First-principles data

cubic CsAgSi2Cl6 (space group Fm-3m) was studied in hybrid DFT (HSE06), where its computed electronic band gap equals 0.00 eV.
Within r2SCAN+rVV10, KTcCl6 (space group I-4) is found to have a formation enthalpy of -1.26 eV/atom.
trigonal AuNiSn2 (space group P-3m1) was studied in DFT (PBE), where its formation enthalpy equals -0.23 eV/atom.
Within r2SCAN+rVV10, cubic PtCuBi (space group F-43m) is found to have a formation enthalpy of -0.02 eV/atom.
triclinic Na3BiCdO5 (space group P-1) was studied in DFT (r2SCAN), where its computed electronic band gap equals 1.44 eV.
Within WC, trigonal strontium disilicide (space group P-3m1) is found to have a lowest zone-center optical phonon frequency (negative if imaginary) of 155.0 cm⁻¹.
α-Sn (space group Fd-3m) (-3% biaxial strain in the (001) plane) was studied in GFN1-xTB (tight binding), where its strain energy per atom equals 11.28 meV atom⁻¹ and its average in-plane stress (tensile positive) equals -1.736 GPa.
Within GW (G0W0@PBE), trigonal CaCd2P2 (space group P-3m1) (+2.4% (0001) biaxial strain) is found to have a computed electronic band gap of 1.05 eV. Experiment gives unstrained CaCd2P2 (P-3m1) a band gap of 1.58 eV (powder, photoluminescence).
spinel CdRh2O4 was studied in DFT (r2SCAN), where its r2SCAN high-frequency relative permittivity equals 7.52.
Within r2SCAN+rVV10, tetragonal Cu2GaS2Br (space group I-4m2) is found to have a D_calc of 4.83 g/cm3, an energy above the lowest-energy combination of other phases of 18 meV atom⁻¹ and a cohesive energy per atom of 3.74 eV/atom.
CeZr2O6 (space group Pca21) was studied in DFT (r2SCAN), where its minimum principal strain per unit electric field along the polar axis equals 0.7 pC/N, its max. thickness-shear k² equals 3.8 %, its maximum e31,f equals 2.41 C/m2 and its maximum energy harvesting figure of merit e31,f²/ε equals 19.2 GPa.
Within DFT (r2SCAN), Na2MnS6 (space group R-3) is found to have a formation enthalpy of -0.68 eV/atom.
BaSrMo2O8 (space group I-4) was studied in PET-OMAD-S (machine-learned potential), where its mean atomic volume equals 15.4 Å³/atom.
orthorhombic Cs4CuNi3O8 (space group Amm2) was studied in DFT (r2SCAN), where its maximum local magnetic moment equals 0.70 Bohr magnetons.
Within PBE0, orthorhombic Ba3LuSb2O9 (space group Immm) is found to have a computed smallest direct gap of 3.85 eV and a D_calc of 7.30 g/cm3.
Within DFT (r2SCAN), C14 LaOs2 is found to have a D_calc of 15.00 g/cm3, a cohesive energy per atom of 6.78 eV/atom and a DOS at the Fermi level of 0.95 per eV per atom.